First-principles data

AgAu3Al4O8 [#166]; SevenNet-0 (machine-learned potential) (remark: without LO-TO splitting); highest phonon wavenumber at q = 0 (without LO–TO splitting) 645 cm-1
Sr2HfVO6 [#12]; r²SCAN+U (remark: without LO-TO splitting); highest phonon wavenumber at q = 0 (without LO–TO splitting) 831 cm-1
MgCl2, free-standing 2D crystal, isotropic in-plane strain of -0.5%; r2SCAN (remark: without LO-TO splitting); highest phonon wavenumber at q = 0 (without LO–TO splitting) 405 cm-1
YMgNi4 [F-43m]; r2SCAN (remark: without LO-TO splitting); highest phonon wavenumber at q = 0 (without LO–TO splitting) 298 cm-1
In2Al2N3As [#6], -2% (001) biaxial strain; r2SCAN (remark: without LO-TO splitting); highest phonon wavenumber at q = 0 (without LO–TO splitting) 669 cm-1
CaAg2SiS3Se [#1]; PET-OMAD-S (machine-learned potential) (remark: without LO-TO splitting); highest phonon wavenumber at q = 0 (without LO–TO splitting) 500 cm-1
tausonite (SrTiO3); r2SCAN (remark: has imaginary modes; without LO-TO splitting); highest phonon wavenumber at q = 0 (without LO–TO splitting) 536 cm-1 [lab value: highest zone-centre phonon = 546 cm⁻¹ (cubic perovskite, earlier experimental reports)]
Ir3Pt4 [#44]; SevenNet-0 (machine-learned potential) (remark: without LO-TO splitting); highest phonon wavenumber at q = 0 (without LO–TO splitting) 140 cm-1
Sm2O2(CN2) [#164]; r2SCAN (remark: without LO-TO splitting); highest phonon wavenumber at q = 0 (without LO–TO splitting) 2117 cm-1
full-Heusler Co2MnGa, uniaxial [110] strain of +0.8%; HSE06 (remark: doubtful; without LO-TO splitting); highest phonon wavenumber at q = 0 (without LO–TO splitting) 255 cm-1 [lab value: Co2MnGa (Fm-3m): highest zone-centre phonon = 260 cm⁻¹ (film, room-temperature infrared reflectance and transmittance)]
SiGe [#44], -2.4% biaxial strain in (001), no Poisson relaxation; PBEsol (remark: without LO-TO splitting); highest phonon wavenumber at q = 0 (without LO–TO splitting) 490 cm-1 [lab value: Si0.5Ge0.5 (diamond-type random alloy, Fd-3m): highest zone-centre phonon = 490 cm⁻¹ (film, 300 K, Raman scattering)]
Pb2YSbO6 [#15]; r2SCAN (remark: without LO-TO splitting); highest phonon wavenumber at q = 0 (without LO–TO splitting) 732 cm-1
Sr2PdHfO6 [#14]; r2SCAN (remark: without LO-TO splitting); highest phonon wavenumber at q = 0 (without LO–TO splitting) 784 cm-1
CsCl-type CsI [Pm-3m]; vdW-DF2 (remark: without LO-TO splitting); highest phonon wavenumber at q = 0 (without LO–TO splitting) 57 cm-1 [lab value: highest zone-centre phonon = 63.7 cm⁻¹ (give or take 1.7)]
Te2O3F2 [#2], +1% (001) biaxial strain; HSE06+D3(BJ) (remark: without LO-TO splitting); highest phonon wavenumber at q = 0 (without LO–TO splitting) 766 cm-1
V2MoO8 [Cmm2]; r2SCAN (remark: without LO-TO splitting); highest phonon wavenumber at q = 0 (without LO–TO splitting) 1007 cm-1